Calculated properties

[r2SCAN meta-GGA] Ti4Ni3Zn2 (space group C2/m): cell volume per atom = 14 Å3/atom
[r²SCAN+U] Ga2Ti2O7 (space group P-1): cell volume per atom = 12 Å3/atom
[r2SCAN meta-GGA] Sr2Ag2CuO2Se2 (space group I4/mmm): cell volume per atom = 18 Å3/atom
[r2SCAN meta-GGA] LiGeBO4 (space group I-4): cell volume per atom = 10 Å3/atom [experiment: volume 9.99 Å³/atom (diffraction)]
[r²SCAN+rVV10] Tl2(SeH)I (space group P2_1/m): cell volume per atom = 29 Å3/atom
[HSE06 hybrid DFT] Zr5TaRu8Ga2 (space group P2/m), +1.6% biaxial strain in the (100) plane: cell volume per atom = 16 Å3/atom
[DFT (PBEsol)] Zr2HfGeO8 (space group P-1), 2 + 2 superlattice: cell volume per atom = 11 Å3/atom
[r2SCAN meta-GGA] Ca8Mg (space group I4/mmm): cell volume per atom = 40 Å3/atom
[DFT (PBEsol)] LaInO3 (space group P6_3/mmc): cell volume per atom = 15 Å3/atom [experiment: LaInO3 (Pnma): volume 13.97 Å³/atom (295 K, diffraction)]
[PET-OMat-S (machine-learned potential)] Tl2PdCl3Br (space group Amm2): cell volume per atom = 34 Å3/atom
[HSE06 hybrid DFT] HfTiCr4 (space group Pmma), -1.5% uniaxial strain parallel to [100]: cell volume per atom = 14 Å3/atom
[r²SCAN+U] Sr5Fe4MoO15 (space group C2/m): cell volume per atom = 12 Å3/atom
[r2SCAN meta-GGA] SrAl2SiO3N2 (space group P2_12_12_1): cell volume per atom = 12 Å3/atom
[r2SCAN meta-GGA] SrFeO2 (space group Cmcm): cell volume per atom = 15 Å3/atom [experiment: SrFeO2 (P4/mmm): volume 13.84 Å³/atom (diffraction)]
[r2SCAN meta-GGA] CuIn0.5Ga0.5Se2 (space group I-42d), substitutionally disordered alloy: cell volume per atom = 23 Å3/atom
[r2SCAN meta-GGA] Sc4Pd2CuGa (space group R-3m): cell volume per atom = 18 Å3/atom